YBiO2S (#156) / MACE-MPA-0+D3(BJ) (machine-learned potential) / cell volume per atom 17.3 Å3/atom
KTl2Ni2F7 (I4/mmm) / r²SCAN+U / cell volume per atom 15.0 Å3/atom
BaZrO3 (barium zirconate) (#140) / MACE-MPA-0 (machine-learned potential) / cell volume per atom 15.4 Å3/atom; vs experimental value: BaZrO3 (Pm-3m): volume = 14.73 Å³/atom (diffraction)
In2Ga2AsPSb2 (#3), superlattice with a 2 + 2 repeat / r2SCAN / cell volume per atom 27.9 Å3/atom
NaLiPb2S3 (sodium lithium lead sulfide) (#8) / HSE06 / cell volume per atom 26.3 Å3/atom
Li2Ga intermetallic (#63), +1% [010] uniaxial strain / PBEsol / cell volume per atom 15.0 Å3/atom; vs experimental value: unstrained Li2Ga (Cmcm): volume = 15.83 Å³/atom (diffraction)
CaCu4P2 (calcium copper phosphide) (#166) / HSE06 / cell volume per atom 15.1 Å3/atom
Cd6Se3STe2 (#5) / r²SCAN+D4 / cell volume per atom 29.9 Å3/atom
Sr2GaUO6 (strontium gallium uranium oxide) (#14) / r²SCAN+U / cell volume per atom 13.6 Å3/atom
V4Ru5Ga intermetallic (#123) / r2SCAN / cell volume per atom 13.4 Å3/atom
CdGa2SnAs4 (cadmium gallium tin arsenide) (#121) / HSE06 / cell volume per atom 25.6 Å3/atom
HgOsO4 (mercury osmium oxide) (#15) / r²SCAN+rVV10 / cell volume per atom 18.5 Å3/atom
Zr2Al3C4 (P63/mmc) / r2SCAN / cell volume per atom 12.0 Å3/atom
Ca3ZnO4 (calcium zinc oxide) (#65) / r2SCAN / cell volume per atom 12.7 Å3/atom
AgAuGa2S4 (I-4) / r2SCAN / cell volume per atom 21.3 Å3/atom
LaAuO2 (lanthanum gold oxide) (#13) / PBEsol / cell volume per atom 17.8 Å3/atom